Ti2Ru3Ga [P-3m1, no. 164] by DFT-r2SCAN → lattice constant a 4.304 Å, lattice constant c 10.52 Å
MnFe3PtPd [Pmm2] by DFT-r2SCAN → lattice constant a 2.720 Å, lattice constant b 3.837 Å, lattice constant c 7.900 Å, density 10.55 g/cm³, mean distance to the nearest neighbour 2.591 Å, shortest distance between two atoms 2.574 Å
HfGe3Si2N8 [C2/m, no. 12], P-on-N substitution (P_N) (next to 1 Ge, 1 Hf and 2 Si), 1 in 16 by DFT-r2SCAN → lattice constant a 11.06 Å, lattice constant b 5.832 Å, lattice constant c 5.840 Å, change in volume per atom 8.419 %
hcp Co [P63/mmc], Ti substituting for Co, 2.78% Ti by DFT-PBEsol (remark: doubtful) → lattice constant a 2.464 Å, lattice constant c 3.982 Å, mean distance from the doped site to its 12 nearest neighbours 2.497 Å, change in volume per atom 0.956 %
Ta3Nb4 [I4/mmm] by DFT-r2SCAN → lattice constant a 3.307 Å, lattice constant c 23.09 Å, density 12.02 g/cm³, mean distance to the nearest neighbour 2.858 Å, shortest distance from Nb to its first shell of neighbours 2.851 Å, longest distance from Nb to its first shell of neighbours 2.868 Å
Hf4MoC5 [R-3m, no. 166], Zr-on-Hf substitution (Zr_Hf) (site 1 of 2), 1 in 16 by DFT-r2SCAN (remark: doubtful: the cells may differ in a second way, such as a distortion that only some of them made, so their differences needn't come from the stated change) → lattice constant a 3.247 Å, lattice constant c 39.60 Å, mean distance from the doped site to its 6 nearest neighbours 2.337 Å, change in volume per atom 0.502 %
CaF2-type platinum dialuminide, +2.4% uniaxial strain along [111] by DFT-r2SCAN → lattice constant a 5.920 Å, density 7.979 g/cm³, mean distance to the nearest neighbour 2.556 Å, shortest distance from Al to its first shell of neighbours 2.556 Å, longest distance from Al to its first shell of neighbours 2.585 Å, mean transverse strain -0.830 %; vs measured: unstrained PtAl2 (Fm-3m): density 7.963 g/cm³ (X-ray); unstrained PtAl2 (cubic, Fm-3m): a = 5.922 Å
MoGeSi [Fdd2, no. 43] by DFT-r2SCAN → lattice constant a 4.691 Å, lattice constant b 8.768 Å, lattice constant c 8.293 Å, density 7.660 g/cm³, mean distance to the nearest neighbour 2.569 Å
Sc4RhPt2Pd [R-3m, no. 166], Ni-on-Pt substitution (Ni_Pt), 1 in 8 by DFT-r2SCAN → lattice constant a 4.609 Å, lattice constant c 22.59 Å, mean distance from the doped site to its 8 nearest neighbours 2.791 Å, change in volume per atom -0.660 %
YRu2Zn3 [P6/mmm, no. 191] by DFT-r2SCAN → lattice constant a 5.162 Å, lattice constant c 4.258 Å, density 8.232 g/cm³, mean distance to the nearest neighbour 2.654 Å
Mo3Ru3AgAl [Pmm2, no. 25] by DFT-r2SCAN → lattice constant a 4.890 Å, lattice constant b 4.998 Å, lattice constant c 4.873 Å, density 10.12 g/cm³, mean distance to the nearest neighbour 2.457 Å, shortest distance from Al to its first shell of neighbours 2.612 Å
Ti3Cu [Pm-3m, no. 221] by DFT-PBEsol → lattice constant a 3.916 Å, density 5.727 g/cm³, mean distance to the nearest neighbour 2.769 Å, shortest distance from Ti to its first shell of neighbours 2.769 Å, longest distance from Ti to its first shell of neighbours 2.769 Å
Zr10Cu4InGa [Cmmm, no. 65], at 10 GPa by DFT-r2SCAN → lattice constant a 5.965 Å, lattice constant b 16.03 Å, lattice constant c 5.964 Å, density 7.869 g/cm³, mean distance to the nearest neighbour 2.819 Å, shortest distance from Ga to its first shell of neighbours 2.982 Å
Ag2CuSiS4 [I-4] by DFT-r2SCAN → lattice constant a 5.588 Å, lattice constant c 10.31 Å, density 4.494 g/cm³, mean distance to the nearest neighbour 2.253 Å
Sr2Ca2Bi2S [I4/mmm], -4.5% uniaxial strain along [001] by DFT-HSE06 → lattice constant a 5.265 Å, lattice constant c 16.63 Å, density 5.080 g/cm³, mean distance to the nearest neighbour 2.887 Å, shortest distance from Bi to its first shell of neighbours 3.244 Å, longest distance from Bi to its first shell of neighbours 3.798 Å
IrSe2 (iridium diselenide) [Pnma, no. 62] by PBE+D3 → lattice constant a 20.959 Å, lattice constant b 3.764 Å, lattice constant c 5.942 Å; vs measured: a = 20.94, b = 3.74, c = 5.93 Å (diffraction, on the paper's own axes)
NiCuSb2 [P-3m1], -2% biaxial strain in the (11-20) plane by DFT-r2SCAN → lattice constant a 4.022 Å, lattice constant c 5.003 Å, density 8.508 g/cm³, mean distance to the nearest neighbour 2.546 Å, shortest distance from Sb to its first shell of neighbours 2.590 Å, longest distance from Sb to its first shell of neighbours 2.720 Å; vs measured: unstrained NiCuSb2 (P-3m1): a = 4.051, c = 5.138 Å (diffraction)
MgZn3Se3Te [Amm2, no. 38], +3% biaxial strain in the (001) plane by DFT-r2SCAN → lattice constant a 4.261 Å, lattice constant b 8.532 Å, lattice constant c 11.27 Å, density 4.742 g/cm³, mean distance to the nearest neighbour 2.504 Å, shortest distance from Mg to its first shell of neighbours 2.586 Å
CsCl-type TmAu [Pm-3m, no. 221] by SCAN → lattice constant a 3.488 Å; vs measured: a = 3.516 Å (diffraction)
Co3Cu4Al [P3m1], Pt substituting for Co (site 2 of 3), 8.33% Pt by DFT-PBEsol → lattice constant a 2.552 Å, lattice constant c 16.45 Å, mean distance from the doped site to its 12 nearest neighbours 2.545 Å, change in volume per atom 1.661 %
Sc3Ru2Pt [P4/mmm, no. 123] by DFT-r2SCAN → lattice constant a 3.238 Å, lattice constant c 9.594 Å, density 8.784 g/cm³, mean distance to the nearest neighbour 2.766 Å
fluorite-type AuIn2, -1.6% uniaxial strain along [111] by DFT-r2SCAN → lattice constant a 6.566 Å, density 10.01 g/cm³, mean distance to the nearest neighbour 2.825 Å, shortest distance from Au to its first shell of neighbours 2.825 Å, longest distance from Au to its first shell of neighbours 2.849 Å, mean transverse strain 0.573 %; vs measured: unstrained AuIn2 (C1 (fluorite or antifluorite type), Fm-3m): a = 6.5 Å; unstrained AuIn2 (Fm-3m): density 10.3 g/cm³
Pt2GeSi [Pmma], Ga substituting for Ge, 25% Ga by DFT-PBEsol → lattice constant a 4.877 Å, lattice constant b 4.879 Å, lattice constant c 5.020 Å, mean distance from the doped site to its 6 nearest neighbours 2.556 Å, change in volume per atom -0.673 %
Mo5Ni4 [I4/mmm, no. 139], -1% uniaxial strain along [110] by DFT-r2SCAN → lattice constant a 8.169 Å, lattice constant c 3.585 Å, density 9.920 g/cm³, mean distance to the nearest neighbour 2.576 Å, shortest distance from Ni to its first shell of neighbours 2.568 Å, longest distance from Ni to its first shell of neighbours 2.759 Å